Calculated properties

compound & symmetry & method & remark & formation enthalpy [eV per atom] & experiment \\
\hline
KLiTmF5 & P21/c & r2SCAN & - & -3.9 & - \\
Zn$_{4}$MgGe & #216 & r2SCAN & - & 0.1 & - \\
Li$_{2}$ZnBr$_{4}$ (lithium tetrabromozincate) & #111 & SG4 & - & -1.3 & - \\
Al$_{3}$Ba$_{2}$Si$_{2}$ & #12 & r2SCAN & - & -0.3 & - \\
BiHg$_{2}$Ce & #123 & r2SCAN & - & -0.5 & - \\
Ca3SiO & Pm-3m & LDA & - & -1.7 & - \\
Zr$_{2}$HfScN & #123 & r2SCAN & - & -0.8 & - \\
HfTiO$_{4}$ (hafnium titanate) & #4 & r2SCAN & - & -3.5 & HfTiO4 (orthorhombic alpha-PbO2 type, disordered, Pbcn): formation enthalpy = -2034 kJ/mol (powder, 298 K, oxide-melt solution calorimetry with tabulated oxide enthalpies) \\
Ni3(BO3)2 & Pnnm & HSE06+D3 & D3 may have made this false & -2.0 & - \\
MgV2O6 & P21 & r2SCAN & - & -2.6 & MgV2O6 (C2/m): formation enthalpy = -2200.5 kJ/mol, or -2.5341 eV/atom (298 K) \\
AgRbC$_{2}$ & #131 & PET-OMAD-S (machine-learned potential) & - & 0.5 & - \\
Mg$_{2}$SiGeO$_{6}$ & #12 & HSE06 & - & -2.4 & - \\
Zn$_{4}$Cu$_{3}$Y$_{2}$ & #69 & r2SCAN & - & -0.3 & - \\
YZn2AlGa & P2221 & r2SCAN & - & -0.5 & - \\
Au$_{5}$LaS$_{4}$ & #2 & r2SCAN & - & -0.6 & - \\
Ta3V5O20 & P1 & r²SCAN+U & - & -2.6 & - \\
natalyite (VNaSi$_{2}$O$_{6}$) & - & vdW-DF3-opt2 & - & -2.7 & - \\
Mg3GeN & Pm-3m & r2SCAN & - & -0.5 & - \\
ZnRh$_{5}$Ta$_{4}$ & #123 & r2SCAN & - & -0.5 & - \\
C$_{16}$H$_{12}$MnN$_{2}$O$_{4}$ & #2 & r²SCAN+rVV10 & - & -0.3 & - \\
MgPdCuGa & F-43m & rVV10+SOC & - & -0.4 & - \\
Ga$_{7}$InBi$_{24}$O$_{48}$ & #8 & r²SCANh & - & -1.4 & - \\
PdIrTi$_{6}$ & #200 & RPA@r²SCAN & - & -0.4 & - \\
RuLaGe & #129 & r2SCAN & - & -0.7 & - \\
Pt$_{2}$HfCa & #123 & AM05 & - & -1.0 & - \\
GaCu$_{2}$TeSe$_{2}$ & #9 & r2SCAN & - & -0.4 & - \\
ScNaAs$_{2}$O$_{7}$ & #5 & r2SCAN & - & -2.1 & - \\
TiZn$_{2}$Te$_{4}$ & #121 & LDA & - & -0.2 & - \\
SnAgPd$_{2}$ & #123 & r2SCAN & - & -0.3 & - \\
Ga$_{8}$P$_{7}$As & #216 & r²SCAN+D4 & - & -0.5 & - \\
Al$_{16}$Pd$_{7}$Sc$_{6}$ & #225 & r2SCAN & - & -0.8 & - \\
Mg3Ir2In & Cmmm & r2SCAN & - & -0.3 & - \\